{"formula": "InLi₆Ba₂", "sg": "P3̄m1, trigonal", "xc": "HSE06 hybrid DFT", "remark": "doubtful: the k-mesh, or the interpolation on it, may be too coarse", "electronic density of states near the Fermi level (within about 0.2 eV) [states/eV per atom]": 0.459}
{"formula": "NiYGe", "sg": "P6₃/mmc, hexagonal", "xc": "AM05", "electronic density of states near the Fermi level (within about 0.2 eV) [states/eV per atom]": 0.815}
{"formula": "TiAgSi2", "sg": "P4/nmm", "xc": "DFT (PBEsol)", "electronic density of states near the Fermi level (within about 0.2 eV) [states/eV per atom]": 0.463, "arithmetic mean of the Voigt and Reuss shear moduli [GPa]": 74.04, "Young's modulus (Voigt–Reuss–Hill average) [GPa]": 187.9, "elastic stiffness constant C11 [GPa]": 221.1, "elastic stiffness constant C12 [GPa]": 137.6, "elastic stiffness constant C13 [GPa]": 80.60}
{"formula": "B₄N₂PAs", "sg": "Cm, monoclinic", "xc": "vdW-DF-cx", "electronic density of states near the Fermi level (within about 0.2 eV) [states/eV per atom]": 0.140}
{"formula": "C15 Cr₂Nb", "sg": "Fd3̄m, cubic", "xc": "DFT (PBEsol)", "electronic density of states near the Fermi level (within about 0.2 eV) [states/eV per atom]": 1.167, "arithmetic mean of the Voigt and Reuss shear moduli [GPa]": 63.93, "Young's modulus (Voigt–Reuss–Hill average) [GPa]": 176.6, "elastic stiffness constant C11 [GPa]": 321.5, "elastic stiffness constant C12 [GPa]": 210.9, "elastic stiffness constant C44 [GPa]": 70.46, "observed": "shear modulus 79.6 GPa (experiment quoted from Chu et al. 1995), Young's modulus 220 GPa (Laves)"}
{"formula": "ZnAu₂Ba₂", "sg": "C2/m, monoclinic", "case": "+1.6% (001) biaxial strain", "xc": "HSE03", "electronic density of states near the Fermi level (within about 0.2 eV) [states/eV per atom]": 0.610}
{"formula": "MoW₂Ta₂N₅", "sg": "P3m1, trigonal", "case": "under uniaxial strain of +1.6% in the [0001] direction", "xc": "DFT (PBEsol)", "electronic density of states near the Fermi level (within about 0.2 eV) [states/eV per atom]": 0.415, "strain-induced change in total energy [meV per atom]": 4.676, "uniaxial stress (tension positive) [GPa]": 9.527}
{"formula": "InZnMg₂", "sg": "Cmmm, orthorhombic", "xc": "vdW-DF3-opt1", "remark": "doubtful", "electronic density of states near the Fermi level (within about 0.2 eV) [states/eV per atom]": 0.329}
{"formula": "W₃Ta₂S₈Se₂", "sg": "Cm, monoclinic", "case": "two-dimensional crystal, 2 monolayers", "xc": "r²SCAN+D3(BJ)", "electronic density of states near the Fermi level (within about 0.2 eV) [states/eV per atom]": 0.242}
{"formula": "Pd2Zn5", "case": "(100) film, about 13 Å thick, with Li for the outermost Zn", "xc": "r2SCAN meta-GGA", "electronic density of states near the Fermi level (within about 0.2 eV) [states/eV per atom]": 0.318}
{"formula": "Ag₃Au₂Mg₂", "sg": "C2/m, monoclinic", "case": "(100)-oriented surface, film 13.2 angstroms in thickness", "xc": "DFT (PBEsol)", "electronic density of states near the Fermi level (within about 0.2 eV) [states/eV per atom]": 0.273}
{"formula": "InGa₂Ca₂", "sg": "Immm, orthorhombic", "xc": "WC", "electronic density of states near the Fermi level (within about 0.2 eV) [states/eV per atom]": 0.631}
{"formula": "Ni₅Fe₃", "sg": "P4/mmm, tetragonal", "case": "9 GPa", "xc": "mBEEF", "electronic density of states near the Fermi level (within about 0.2 eV) [states/eV per atom]": 0.568, "spin polarization ratio near the Fermi energy [%]": -53.97, "max. atomic spin moment ms [μB]": 2.858}
{"formula": "TiTe", "sg": "P6̄m2, hexagonal", "xc": "HSEsol+SOC", "electronic density of states near the Fermi level (within about 0.2 eV) [states/eV per atom]": 0.188, "average vF [10⁵ m/s]": 2.287}
{"formula": "Ga₂GeN", "sg": "P6₃/mmc, hexagonal", "case": "3 GPa", "xc": "r2SCAN meta-GGA", "electronic density of states near the Fermi level (within about 0.2 eV) [states/eV per atom]": 0.307}
{"formula": "zinc-blende NbN", "case": "1.5 GPa", "xc": "vdW-DF2", "electronic density of states near the Fermi level (within about 0.2 eV) [states/eV per atom]": 0.784, "average vF [10⁵ m/s]": 3.452, "enthalpy difference with respect to the P63/mmc structure [meV per atom]": 118.6}